ZrTi2S6 (P-31m) / r²SCAN / E_f: -1.58 eV atom⁻¹
LuBiCl₆ (lutetium bismuth chloride) (No. 38) / r2SCAN+rVV10 / energy above the convex hull of competing phases: 14 meV per atom
Ag2SrO2 (I41/amd) / r²SCAN / net spin moment: 0.00 Bohr magnetons per atom
LiZnGa intermetallic (No. 187) / r2SCAN, for the best-conducting or the mean polarisation / first plasmon energy E_p (best-conducting or mean polarisation): 12.73 eV
PbC6ClF (P1) / r2SCAN+rVV10 / crystallographic density D_x: 4.36 g/cm3 / energy above the convex hull of competing phases: 70 meV per atom
TiTe (P-6m2) / r²SCAN / crystallographic density D_x: 6.86 g/cm3 / energy of cohesion: 4.19 eV atom⁻¹ / electronic DOS g(E_F): 0.248 per eV per atom
BrF3 (P212121) / r²SCAN / ε_∞: 2.87
(1 0 0) hafnium dioxide surface (No. 29), 5.3 Å thick layer / GGA-PBE / calculated lowest direct band-gap energy E_dir: 4.123 eV [experiment: bulk HfO2 (monoclinic, P21/c): smallest direct gap 5.61 eV (powder, 300 K, diffuse reflectance)]
ScIr₃B (scandium iridium boride) (No. 221) / phonons alone in r2SCAN, at 300 K / mean free path of conduction electrons at 300 K with the r2SCAN meta-GGA: 5.3 nm
hexagonal lanthanum oxysulphide, +2.4% isotropic strain within the (0001) plane / r²SCAN / directional harmonic mean hole mass ⟨1/m_h*⟩⁻¹: 1.946 m_0 / strain energy per atom: 11.86 meV per atom / mean in-plane normal stress in the tension-positive convention: 3.915 GPa
HfMoVC₂ (hafnium molybdenum vanadium carbide) (No. 160) / r²SCAN / lowest zone-centre optic mode frequency (negative when imaginary): 112.9 cm^-1
NiAs-type nickel monoantimonide / r²SCAN / lowest zone-centre optic mode frequency (negative when imaginary): 131.4 cm^-1 / basal-plane resistivity due to electron-phonon scattering at 300 K: 7.717 μΩ cm / phonon contribution to the c-axis resistivity at 300 K: 9.979 μΩ cm / electron-phonon coupling constant λ: 0.277 / electronic mean free path ℓ at 300 K: 12.86 nm
BiCuS2 (Cmc21) / r²SCAN / net spin moment: 0.00 Bohr magnetons per atom
tantalum metal (No. 229) / GGA-PBEsol / compression modulus: 211 GPa [experiment: bulk modulus 196 GPa (bcc)]
delta-lithium metaaluminate / r²SCAN / modulus of rigidity (G): 143 GPa / E: 335 GPa
magnesite (magnesium carbonate), -0.8% isotropic strain within the (101̄0) plane / PET-MAD-S 1.6 (machine-learned potential) / strain energy per atom: 0.833 meV per atom / mean in-plane normal stress in the tension-positive convention: -1.846 GPa
MgNiC₂O₆ (No. 148) / r²SCAN / crystallographic density D_x: 3.71 g/cm3 / energy above the convex hull of competing phases: 1 meV per atom / energy of cohesion: 5.67 eV atom⁻¹
niobium(V) bromide (No. 2) / r2SCAN+rVV10 / crystallographic density D_x: 4.45 g/cm3 / energy above the convex hull of competing phases: -106 meV per atom / energy of cohesion: 3.37 eV atom⁻¹ [experiment: NbBr5 (phase not stated): density 4.44 g/cm³]
arsenopyrite-type RhP2 (P21/c) / HSE / calculated minimum direct band gap: 1.15 eV
Cs2Na2TiTe4 (P42/mcm) / r²SCAN / volume per atom: 43.2 Å^3/atom
vanadium metal (No. 229), pressure: 4 GPa / GGA-PBEsol / volume per atom: 12.7 Å^3/atom [experiment: V (Im-3m) at ambient pressure: volume 13.88 Å³/atom (diffraction)]
LaTiOsO₆ (lanthanum titanium osmium oxide) (No. 12) / PET-OMat, quasi-harmonic to first order, on a structure that the potential relaxed and DFT didn't / average linear thermal expansion coefficient at 300 K (machine-learning potential): 7.2 ×10⁻⁶ K⁻¹ / MLIP-predicted mean CLTE, 300 K to 1000 K: 8.3 ×10⁻⁶ K⁻¹ / Grüneisen parameter γ at 300 K (MLIP): 1.33 / thermal pressure coefficient αK_T at 300 K (MLIP): 3.30 MPa/K
La₂IrI (lanthanum iridium iodide) (No. 166) / r2SCAN+rVV10 / E_f: -1.20 eV atom⁻¹
Cd₂P₃Cl (No. 15) / r²SCAN / compression modulus: 49 GPa